{"compound": "3R-copper(I) chromite (CuCrO2)", "experiment": "heat capacity = 76.52 J/(mol K) (powder, 298.15 K, DSC and drop calorimetry)", "method": "r2SCAN+U", "isochoric heat capacity (50 K) [J/(mol K)]": 12.4, "isochoric heat capacity (100 K) [J/(mol K)]": 29.2, "isochoric heat capacity (200 K) [J/(mol K)]": 57.2, "isochoric heat capacity (298 K) [J/(mol K)]": 74.0, "isochoric heat capacity (600 K) [J/(mol K)]": 91.6, "isochoric heat capacity (1000 K) [J/(mol K)]": 96.8}
{"compound": "hexagonal Al3 Ge2 La3 Ni1", "space_group": "P-62m", "method": "r2SCAN meta-GGA", "energy above hull [meV/atom]": 87, "cohesive energy [eV/atom]": 4.59, "states at Fermi level [per eV per atom]": 0.45, "unenhanced Sommerfeld coefficient [mJ/(mol K²)]": 9.45, "density [g/cm³]": 5.81}
{"compound": "orthorhombic B2 Co3 Fe1", "space_group": "Fmm2", "method": "PBEsol+DMFT", "electronic heat capacity coefficient γ [mJ/(mol K²)]": 86.70}
{"compound": "cubic ordered Sr0.5Ca0.5Au3", "space_group": "Pm-3", "method": "r2SCAN meta-GGA", "energy above hull [meV/atom]": 104, "cohesive energy [eV/atom]": 3.58, "states at Fermi level [per eV per atom]": 0.29, "unenhanced Sommerfeld coefficient [mJ/(mol K²)]": 2.72, "density [g/cm³]": 12.76, "formation energy with spin-orbit coupling [eV/atom]": -0.499}
{"compound": "Mg8RuAg2", "space_group": "C2/m", "method": "r2SCAN meta-GGA", "energy above hull [meV/atom]": 63, "cohesive energy [eV/atom]": 2.40, "states at Fermi level [per eV per atom]": 0.39, "unenhanced Sommerfeld coefficient [mJ/(mol K²)]": 10.0, "density [g/cm³]": 3.99}
{"compound": "orthorhombic Ca6 Pd1 Zn5", "space_group": "Cmmm", "method": "r2SCAN meta-GGA", "energy above hull [meV/atom]": 55, "cohesive energy [eV/atom]": 2.29, "states at Fermi level [per eV per atom]": 0.67, "unenhanced Sommerfeld coefficient [mJ/(mol K²)]": 19.0, "density [g/cm³]": 3.91}
{"compound": "tetragonal Hf4 Ir3 Mn1", "space_group": "I4/mmm", "method": "r2SCAN meta-GGA", "energy above hull [meV/atom]": 68, "cohesive energy [eV/atom]": 7.03, "states at Fermi level [per eV per atom]": 0.46, "unenhanced Sommerfeld coefficient [mJ/(mol K²)]": 8.64, "density [g/cm³]": 16.4, "formation energy with spin-orbit coupling [eV/atom]": -0.786}
{"compound": "monoclinic Ba1 Mn2 O9 P2", "space_group": "C2", "method": "r2SCAN+U, quasi-harmonic to first order, at constant pressure, with the electrons' part, if any", "heat capacity at constant pressure at 300 K by r2SCAN+U [J/(mol K)]": 239}
{"compound": "CoAu2Al2", "space_group": "I4/mmm", "system": "on the lattice of CoCu2Al2", "method": "PBEsol+DMFT", "electronic heat capacity coefficient γ [mJ/(mol K²)]": 27.020}
{"compound": "Rb4K3Au3O2", "space_group": "Immm", "method": "r2SCAN meta-GGA", "vibrational entropy (50 K) [J/(mol K)]": 180, "vibrational entropy (100 K) [J/(mol K)]": 331, "vibrational entropy (200 K) [J/(mol K)]": 516, "vibrational entropy (298 K) [J/(mol K)]": 630, "vibrational entropy (600 K) [J/(mol K)]": 835, "vibrational entropy (1000 K) [J/(mol K)]": 988}
{"compound": "V2FeCu5", "space_group": "P-4m2", "method": "PBEsol+DMFT", "electronic heat capacity coefficient γ [mJ/(mol K²)]": 43.408}
{"compound": "orthorhombic Co1 Ir1 Ta1", "space_group": "Pmma", "method": "PBEsol+DMFT", "electronic heat capacity coefficient γ [mJ/(mol K²)]": 3.762}
{"compound": "monoclinic Ni1 Pt6 Rh2", "space_group": "C2/m", "method": "r2SCAN meta-GGA", "energy above hull [meV/atom]": 17, "cohesive energy [eV/atom]": 5.56, "states at Fermi level [per eV per atom]": 1.15, "unenhanced Sommerfeld coefficient [mJ/(mol K²)]": 24.48, "density [g/cm³]": 18.16, "formation energy with spin-orbit coupling [eV/atom]": -0.041}
{"compound": "trigonal Ca1 O6 Sn1 Te1", "space_group": "P312", "method": "r2SCAN meta-GGA", "vibrational entropy (50 K) [J/(mol K)]": 9.9, "vibrational entropy (100 K) [J/(mol K)]": 37.8, "vibrational entropy (200 K) [J/(mol K)]": 102.6, "vibrational entropy (298 K) [J/(mol K)]": 161.1, "vibrational entropy (600 K) [J/(mol K)]": 292.5, "vibrational entropy (1000 K) [J/(mol K)]": 401.4}
{"compound": "tetragonal La1 Ni2 P2", "space_group": "I4/mmm", "system": "pressurized to 5 GPa", "experiment": "La1 Ni2 P2 (I4/mmm): Sommerfeld coefficient = 7.4 mJ/(mol K²) (at low temperatures, from the heat capacity, on a polycrystal)", "method": "PBEsol+DMFT", "electronic heat capacity coefficient γ [mJ/(mol K²)]": 4.630}
{"compound": "rhombohedral Li8 O6 Sc1", "space_group": "R-3", "method": "r2SCAN meta-GGA", "energy above hull [meV/atom]": 71, "cohesive energy [eV/atom]": 4.43, "states at Fermi level [per eV per atom]": 0.46, "unenhanced Sommerfeld coefficient [mJ/(mol K²)]": 16.5, "density [g/cm³]": 2.50}